Simulation summary

C9H12BrN3O4S (P-1) by HSE06 -> calculated least direct gap 3.58 eV, calculated band gap with spin-orbit coupling 3.52 eV
C7H18N2O6 (P2_1) by HSE06 -> calculated least direct gap 5.46 eV, calculated band gap with spin-orbit coupling 5.43 eV
N3S2SeTa3 (C2/m) by B3LYP -> calculated least direct gap 1.70 eV, calculated band gap with spin-orbit coupling 1.54 eV, density 5.56 g/cm³, energy above competing phases -2 meV/atom
CoCs2Se2 (Ibam) by HSE06 -> calculated least direct gap 3.27 eV
As4Ca3Si2 (C2/c) by HSE06 -> calculated least direct gap 1.43 eV, calculated band gap with spin-orbit coupling 1.41 eV
F7InMnZr (Cmcm) by r2SCAN+U -> calculated least direct gap 4.40 eV
YSeF (yttrium selenide fluoride) (Cmcm) by HSE06 -> calculated least direct gap 3.83 eV, calculated band gap with spin-orbit coupling 3.32 eV
BLa5O13Si2 (Pm) by HSE06 -> calculated least direct gap 6.13 eV, calculated band gap with spin-orbit coupling 6.13 eV
ordered Rb2Ge0.5Si0.5Se3 (Cm) by HSE06 -> calculated least direct gap 2.70 eV, calculated band gap with spin-orbit coupling 2.58 eV
C13H12S2 (P2_12_12) by HSE06 -> calculated least direct gap 4.35 eV, calculated band gap with spin-orbit coupling 4.32 eV
mullite-type Bi2Ga4O9 by PBE0 -> calculated least direct gap 5.10 eV [experimental value: band gap 2.75 eV (powder)]
fluorite-type radium difluoride by HSE06 -> calculated least direct gap 8.08 eV, calculated band gap with spin-orbit coupling 7.60 eV
FrGaO2 (Ima2) by HSE06 -> calculated least direct gap 4.51 eV, calculated band gap with spin-orbit coupling 4.46 eV, calculated least direct gap with spin-orbit coupling 4.46 eV
CuNiO6Pu (P4_2nm) by HSE06 -> calculated least direct gap 0.99 eV
Cl6NaRb2Rh (P-3m1) by r2SCAN+rVV10 -> calculated least direct gap 2.08 eV
CuScSe2 (C2/m) by GW (G₀W₀@r2SCAN) -> calculated least direct gap 1.64 eV, quasiparticle weight at valence top 0.73, quasiparticle weight at conduction bottom 0.72, calculated band gap with spin-orbit coupling 1.50 eV, calculated least direct gap with spin-orbit coupling 1.58 eV
Br5K3Mn (I4/mcm) by HSE06 -> calculated least direct gap 4.86 eV
Cu2HfS3 (P21/m) by HSE06 -> calculated least direct gap 1.53 eV, calculated band gap with spin-orbit coupling 1.49 eV, calculated least direct gap with spin-orbit coupling 1.53 eV
C5H16Cl2MgO9P2 (P-1) by HSE06 -> calculated least direct gap 6.28 eV, calculated band gap with spin-orbit coupling 6.26 eV
Sr6Y2Al4O15 (C2) by HSE06 -> calculated least direct gap 5.81 eV, calculated band gap with spin-orbit coupling 5.72 eV
Tl2CN2 (thallium cyanamide) (P-1) by HSE06 -> calculated least direct gap 2.44 eV
SiO2 (Cmcm) by r²SCAN -> calculated least direct gap 6.17 eV [experimental value: SiO2 (P42/mnm): optical gap 8.75 eV (single crystal, 290 K, optical absorption threshold)]
ordered KHg0.5Cd0.5F3 (P2_1/c) by HSE06 -> calculated least direct gap 3.90 eV, calculated band gap with spin-orbit coupling 3.82 eV, calculated least direct gap with spin-orbit coupling 3.82 eV
Ge2N7NbThZr (Cmm2) by HSE06 -> calculated least direct gap 3.27 eV, calculated band gap with spin-orbit coupling 3.13 eV, density 6.66 g/cm³, energy above competing phases 176 meV/atom
La2NiMnO6 (lanthanum nickel manganese oxide) (P2_1/m) by r2SCAN+U -> calculated least direct gap 1.16 eV
AgCoF4 (Cmmm) by HSE06 -> calculated least direct gap 2.23 eV
LiS2Y (R-3m) by HSE06 -> calculated least direct gap 4.01 eV, calculated band gap with spin-orbit coupling 2.89 eV
AcAsSe4Sr4 (P4/nmm) by HSE06 -> calculated least direct gap 0.69 eV, calculated band gap with spin-orbit coupling 0.49 eV
Na2PbHf3O8 (R3m) by r²SCAN -> calculated least direct gap 4.06 eV, calculated band gap with spin-orbit coupling 3.60 eV
AgI12K5Pb3 (P1) by HSEsol -> calculated least direct gap 3.53 eV, density 4.23 g/cm³, energy above competing phases 21 meV/atom
N10Na2Zr7 (P2_1/m) by r²SCAN -> calculated least direct gap 1.00 eV
Br6SnV2 (P312) by HSE06 -> calculated least direct gap 3.26 eV